Crystal & Space group & Case & Functional & Remark & Result & measured \\
\hline
Sr3Ga3NbSi2O14 & P321 & at 600 K & r²SCAN & - & κ$_L$ 1.3 W/mK; isotopically pure κ$_{ph}$ 1.3 W/mK; polycrystalline lattice thermal conductivity (100 nm grain size) 1.2 W/mK; lattice contribution to the thermal diffusivity 0.45 mm²/s; constant-volume volumetric heat capacity ρc_v 2.84 MJ/(m³ K); heat-capacity-weighted anharmonic linewidth (% of frequency) 6.8 & - \\
Au(111) [Fm$\bar{3}$m] on a Sr$_2$GeSe$_4$(010) [Ama2] substrate, lattice match 3 & - & - & r2SCAN+rVV10 & - & minimum interfacial distance 2.60 Å; interface dipole 1.30 eV & - \\
monoclinic Pt$_2$CuS$_4$ & P2/m, #10 & (010)-oriented surface, terminated by Pt over 2 S and, on the other side, terminated by Cu$_2$S$_2$ over Pt & r²SCAN & - & average surface energy of the two slab faces 0.83 J/m2; tensile surface stress averaged over both faces and all in-plane directions -0.4 N/m & - \\
kagome-staircase manganese orthovanadate & - & - & r2SCAN+U & without LO-TO splitting & highest-frequency Γ mode without LO–TO splitting 860 cm⁻¹ & - \\
hexagonal Ni$_{16}$Zr$_3$Lu$_5$As$_{12}$ & P$\bar{6}$2m, #189 & - & r²SCAN & - & calculated E$_{gap}$ 0.0 eV & - \\
3R-NbS2 & R3m & - & vdW-DF-cx & - & N(E) within ~0.2 eV of E$_F$ 0.928 states/eV per atom; avg. Fermi velocity v$_F$ 2.326 10⁵ m/s & - \\
A-type praseodymium(III) oxide & P$\bar{3}$m1, #164 & geometry: r2SCAN & DD-RSH-CAM & 4f levels left out & calculated E$_{gap}$ 6.3 eV & band gap 3.9 eV (single crystal, optical absorption edge) \\
trigonal IrNaSe$_2$ & P$\bar{3}$m1, #164 & (0001)-oriented surface & r2SCAN+rVV10 & may be polar & surface energy σ 1.1 J/m2 & - \\